We ran PBEsol+DMFT on Ni₂Sn₂Al (P3̄m1, no. 164) and found that its electronic specific-heat coefficient γ is 6.865 mJ/(mol K²). When K2RuOs3O12 (C2) is calculated with r2SCAN, the formation energy relative to the convex hull is 32 meV/atom, the atomisation energy per atom is 4.99 eV atom⁻¹, the total density of states (TDOS) at E_F is 0.26 per eV per atom, the Sommerfeld parameter γ from the bare DOS at E_F is 11.2 mJ/(mol K²), the density is 6.09 g/cm³ and the formation enthalpy with spin-orbit coupling is -1.309 eV atom⁻¹. When Ni₄Fe₄PdS₈ (F4̄3m, no. 216) is calculated with r2SCAN, the formation energy relative to the convex hull is 7 meV/atom, the atomisation energy per atom is 4.32 eV atom⁻¹, the total density of states (TDOS) at E_F is 0.36 per eV per atom, the Sommerfeld parameter γ from the bare DOS at E_F is 14.6 mJ/(mol K²) and the density is 4.99 g/cm³. We ran r2SCAN on La2InSn2 (P4/mbm) and found that its formation energy relative to the convex hull is 51 meV/atom, its atomisation energy per atom is 4.15 eV atom⁻¹, its total density of states (TDOS) at E_F is 0.55 per eV per atom, its Sommerfeld parameter γ from the bare DOS at E_F is 6.50 mJ/(mol K²), its density is 6.85 g/cm³ and its formation enthalpy with spin-orbit coupling is -0.797 eV atom⁻¹. We ran PBEsol+DMFT on TaMo₂B₂ (P4/mbm, no. 127) and found that its electronic specific-heat coefficient γ is 6.810 mJ/(mol K²). When non-crystalline (HfO₂)₀.₈₄₆(La₂O₃)₀.₀₉₉(SiO₂)₀.₀₅₅ is calculated with r2SCAN+rVV10 (remark: a learned potential made the glass), the vibrational entropy at room temperature is 2.53 k_B per atom and the zero-point energy is 66.6 meV/atom. We ran PBEsol+DMFT on Sc2PdAu (P4/mmm) and found that its electronic specific-heat coefficient γ is 7.228 mJ/(mol K²). We ran r2SCAN+rVV10 on 4H-NbSe₂ (P6̄m2, no. 187) and found that its formation energy relative to the convex hull is 25 meV/atom, its atomisation energy per atom is 5.04 eV atom⁻¹, its total density of states (TDOS) at E_F is 0.56 per eV per atom, its Sommerfeld parameter γ from the bare DOS at E_F is 3.99 mJ/(mol K²) and its density is 6.20 g/cm³. As measured, it has a density of 6.28 g/cm³ (layered hexagonal). As measured, NbSe2 (P63/mmc) has a Sommerfeld coefficient of 19.08 mJ/(mol K²) (from 0.6 to 10 K, by relaxation calorimetry, on a single crystal). We ran r2SCAN on tetrarooseveltite (BiAsO₄) and found that its molar heat capacity at constant volume at 50 K is 24.6 J/(mol K), its molar heat capacity at constant volume at 100 K is 54.6 J/(mol K), its molar heat capacity at constant volume at 200 K is 92.4 J/(mol K), its molar heat capacity at constant volume at 298 K is 113.4 J/(mol K), its molar heat capacity at constant volume at 600 K is 137.4 J/(mol K) and its molar heat capacity at constant volume at 1000 K is 145.2 J/(mol K). In experiments on BiAsO4 (phase not stated), the heat capacity is 121.12 J/(mol K) (298.15 K). We ran r2SCAN+U on Sr2FePtO6 (P21/c) and found that its vib. entropy (50 K) is 16 J/(mol K), its vib. entropy (100 K) is 62 J/(mol K), its vib. entropy (200 K) is 157 J/(mol K), its vib. entropy (298 K) is 232 J/(mol K), its vib. entropy (600 K) is 388 J/(mol K) and its vib. entropy (1000 K) is 511 J/(mol K). When MgNiIrSn (I-4m2) is calculated with r2SCAN, the formation energy relative to the convex hull is 51 meV/atom, the atomisation energy per atom is 4.48 eV atom⁻¹, the total density of states (TDOS) at E_F is 0.34 per eV per atom, the Sommerfeld parameter γ from the bare DOS at E_F is 3.20 mJ/(mol K²), the density is 10.78 g/cm³ and the formation enthalpy with spin-orbit coupling is -0.280 eV atom⁻¹. When MnGaCr2Te6 (R3) is calculated with r2SCAN+rVV10, the formation energy relative to the convex hull is 92 meV/atom, the atomisation energy per atom is 3.25 eV atom⁻¹, the total density of states (TDOS) at E_F is 0.22 per eV per atom, the Sommerfeld parameter γ from the bare DOS at E_F is 5.2 mJ/(mol K²), the density is 6.34 g/cm³ and the formation enthalpy with spin-orbit coupling is -0.350 eV atom⁻¹. When V₃CdN₂ (P6₃/mmc, no. 194) is calculated with PBEsol+DMFT, the electronic specific-heat coefficient γ is 11.784 mJ/(mol K²). We ran r2SCAN on MgSnN₂ (P3m1, no. 156) and found that its lowest zone-center optical phonon frequency (negative if imaginary) is 134.2 cm-1, its α_V/3 (300 K) is 4.494 ppm/°C, its basal-plane linear expansion coefficient α_⊥ at room temperature is 4.388 ppm/°C, its c-axis coefficient of thermal expansion (CTE) at room temperature is 4.707 ppm/°C, its average Grüneisen parameter at room temperature is 0.794 and its isobaric heat capacity C_p at room temperature is 73.72 J/(mol K). We ran r2SCAN on Rh₂NiSn (I4/mmm, no. 139) and found that its formation energy relative to the convex hull is 0.0 meV/atom, its atomisation energy per atom is 4.99 eV atom⁻¹, its total density of states (TDOS) at E_F is 0.66 per eV per atom, its Sommerfeld parameter γ from the bare DOS at E_F is 6.24 mJ/(mol K²), its density is 11 g/cm³ and its formation enthalpy with spin-orbit coupling is -0.284 eV atom⁻¹. We ran PBEsol+DMFT on a (110)-oriented L21 Ni₂CuSb surface (6.3 Å film) and found that its electronic specific-heat coefficient γ is 7.892 mJ/(mol K²). We ran r2SCAN on Ce₂CoRu₃ (R3̄m, no. 166) and found that its formation energy relative to the convex hull is 78 meV/atom, its atomisation energy per atom is 5.52 eV atom⁻¹, its total density of states (TDOS) at E_F is 1.07 per eV per atom, its Sommerfeld parameter γ from the bare DOS at E_F is 15.06 mJ/(mol K²) and its density is 10.33 g/cm³. When BaIrIn2 (Cmcm) is calculated with r2SCAN, the vib. entropy (50 K) is 33.2 J/(mol K), the vib. entropy (100 K) is 82.8 J/(mol K), the vib. entropy (200 K) is 145.6 J/(mol K), the vib. entropy (298 K) is 184.4 J/(mol K), the vib. entropy (600 K) is 253.2 J/(mol K) and the vib. entropy (1000 K) is 304.0 J/(mol K). We ran r2SCAN on Cu₂SnS₂ (Pm, no. 6) and found that its molar heat capacity at constant volume at 50 K is 54.0 J/(mol K), its molar heat capacity at constant volume at 100 K is 85.0 J/(mol K), its molar heat capacity at constant volume at 200 K is 110.0 J/(mol K), its molar heat capacity at constant volume at 298 K is 117.5 J/(mol K), its molar heat capacity at constant volume at 600 K is 123.0 J/(mol K) and its molar heat capacity at constant volume at 1000 K is 124.0 J/(mol K). When C₆O₃N₆ (P6₃/m, no. 176) is calculated with r2SCAN+rVV10, the molar heat capacity at constant volume at 50 K is 48 J/(mol K), the molar heat capacity at constant volume at 100 K is 98 J/(mol K), the molar heat capacity at constant volume at 200 K is 164 J/(mol K), the molar heat capacity at constant volume at 298 K is 207 J/(mol K), the molar heat capacity at constant volume at 600 K is 284 J/(mol K) and the molar heat capacity at constant volume at 1000 K is 330 J/(mol K). When Fe2VAl (R3m) is calculated with r2SCAN, harmonic, the band-edge frequency ratio f_upper/f_lower of the first phononic bandgap calculated with r2SCAN (1 if no gap exists) is 1, the r2SCAN-calculated energy of zero-point motion is 53.7 meV/atom and the r²SCAN-calculated S_vib at 298 K is 78.8 J/(mol K). When CaMg₂Sb₂ (C2/m, no. 12) is calculated with PET-OMAD-S (machine-learned potential), the α_V/3 (300 K) is 15.88 ppm/°C, the average Grüneisen parameter at room temperature is 1.335, the isobaric heat capacity C_p at room temperature is 120.60 J/(mol K) and the entropy at 298.15 K is 182.50 J/(mol K). We ran r2SCAN on half-Heusler TiPtSn (F4̄3m, no. 216) and found that its molar heat capacity at constant volume at 50 K is 20.1 J/(mol K), its molar heat capacity at constant volume at 100 K is 46.5 J/(mol K), its molar heat capacity at constant volume at 200 K is 65.4 J/(mol K), its molar heat capacity at constant volume at 298 K is 70.2 J/(mol K), its molar heat capacity at constant volume at 600 K is 73.8 J/(mol K) and its molar heat capacity at constant volume at 1000 K is 74.4 J/(mol K). When Ba2ZnSbP (P21/m) is calculated with r2SCAN+rVV10, the vib. entropy (50 K) is 38.5 J/(mol K), the vib. entropy (100 K) is 93.5 J/(mol K), the vib. entropy (200 K) is 167.0 J/(mol K), the vib. entropy (298 K) is 214.0 J/(mol K), the vib. entropy (600 K) is 299.5 J/(mol K) and the vib. entropy (1000 K) is 363.0 J/(mol K).